Computed values

Within DFT-r2SCAN, LaCrSe3 (lanthanum chromium selenide) (Pnma, orthorhombic) is found to have a calculated density of 6.02 g/cm³, a formation energy ΔE_cp relative to the most competing phases of 41 meV atom⁻¹ and a cohesive energy (E_coh) of 4.56 eV atom⁻¹. The (101) surface of φ-AgIn2 (I4/mcm) was studied in DFT-PBE, where its work function φ equals 4.01 eV. Within optB86b-vdW, at 0 K, by one route, K2NbOBr5 (Imm2) is found to have a spontaneous polarization of 14.6 μC/cm2. Sr2GdTaO6 (P21/c) was studied in DFT-r2SCAN, where its mean atomic volume equals 14.3 Å^3/atom. Within DFT-PBE, Zr3BeC3 (zirconium beryllium carbide) (R3m, rhombohedral) (wavelength: 633, thickness: 10) is found to have a smallest principal value of ħω_p of 3.27 eV, a power reflection coefficient at 633 nm of 48 %, a Q_LSP (−ε′/ε″) at 633 nm of 0.00, a L* value of 72, an a* (+ red, − green) of 5 and a b* component in CIE L*a*b* color space of 2. In (I4/mmm, tetragonal) (under +3% shear between [001] and [100]) was studied in DFT-PBE, where its density of states N(E) averaged over approximately E_F ± 0.2 eV equals 0.439 states/eV per atom, its average v_F equals 15.09 10⁵ m/s, its ΔE vs. the undeformed cell equals 0.534 meV atom⁻¹ and its τ_shear equals 0.190 GPa. Within DFT-r2SCAN, ordered Ga0.5Al0.5P (P3m1, trigonal) ((0001)-plane biaxial strain: -2%) is found to have a ΔE vs. the undeformed cell of 11.20 meV atom⁻¹ and an average in-plane stress (tensile positive) of -4.449 GPa. ThRuP (P63/mmc) was studied in DFT-PBE, where its calculated density equals 10.22 g/cm³, its formation energy ΔE_cp relative to the most competing phases equals 35 meV atom⁻¹, its cohesive energy (E_coh) equals 6.55 eV atom⁻¹ and its total density of states (TDOS) at E_F equals 1.11 per eV per atom. PdAu2Cd (P4/mmm) was studied in DFT (LDA), where its calculated density equals 15.70 g/cm³ and its total density of states (TDOS) at E_F equals 0.19 per eV per atom. Within DFT-HSE06, RbGaO2 (rubidium gallium oxide) (I-42d, tetragonal) is found to have a calculated smallest direct band-gap energy E_g,dir of 4.89 eV. Experiment gives Cu3NbS4 (P-43m) a highest zone-centre phonon of 440 cm⁻¹ (infrared reflectivity). Within DFT-PBEsol, sulvanite-type Cu3NbS4 (remark: without LO-TO splitting) is found to have a highest Γ-point phonon frequency of 433 1/cm. LaLiSi3 (lanthanum lithium silicide) (I4mm, tetragonal) was studied in DFT-PBEsol (remark: without LO-TO splitting), where its highest Γ-point phonon frequency equals 499 1/cm.